First-principles data

1. LaAu$_{11}$Al (C2/m): r2SCAN meta-GGA cell volume per atom 19.0 Å³ per atom
2. CuInSeS (P-4), 2 + 2 superlattice: N12 cell volume per atom 22.5 Å³ per atom
3. Zr$_{2}$Au$_{3}$In$_{2}$ (R$\bar{3}$m): HSE06 hybrid DFT cell volume per atom 21.5 Å³ per atom
4. NiMn0.5Rh0.5F6 (R-3), random alloy: r2SCAN+U cell volume per atom 11.7 Å³ per atom
5. MgZr$_{4}$Ag (P4/mmm): DFT-LDA cell volume per atom 20.6 Å³ per atom
6. Hf$_{2}$TiNi$_{2}$Pd$_{2}$As$_{4}$ (Pm): r2SCAN meta-GGA cell volume per atom 16.4 Å³ per atom
7. CsLiCu$_{2}$I$_{4}$ (I222): r2SCAN+rVV10 cell volume per atom 37.4 Å³ per atom
8. paramontroseite VO2 (Pnma): r2SCAN+U cell volume per atom 10.7 Å³ per atom [measured: volume 11.21 Å³/atom (diffraction)]
9. Ga4TaNb3O16 (C2), -1.2% uniaxial strain along [001]: HSE06 hybrid DFT cell volume per atom 10.5 Å³ per atom
10. HfPb$_{2}$ (P4/nmm): r2SCAN meta-GGA cell volume per atom 26.1 Å³ per atom
11. RbKSeS (P3m1): MACE-MPA-0 (machine-learned potential) cell volume per atom 36.1 Å³ per atom
12. MoO$_{2}$Br$_{2}$ (Cc): r2SCAN+rVV10 cell volume per atom 22.4 Å³ per atom
13. RbLiMoO$_{4}$ (I$\bar{4}$): PET-OMat-S+D3(BJ) (machine-learned potential) cell volume per atom 18.4 Å³ per atom
14. Ti$_{5}$O$_{9}$ (C2/m): r2SCAN meta-GGA cell volume per atom 10.9 Å³ per atom [measured: Ti5O9 (P-1): volume 10.61 Å³/atom (diffraction)]
15. SrCu$_{2}$O$_{2}$ (I4$_{1}$/amd): DFT (PBEsol) cell volume per atom 14.4 Å³ per atom
16. MgZrAl (P-62m): r2SCAN meta-GGA cell volume per atom 19.9 Å³ per atom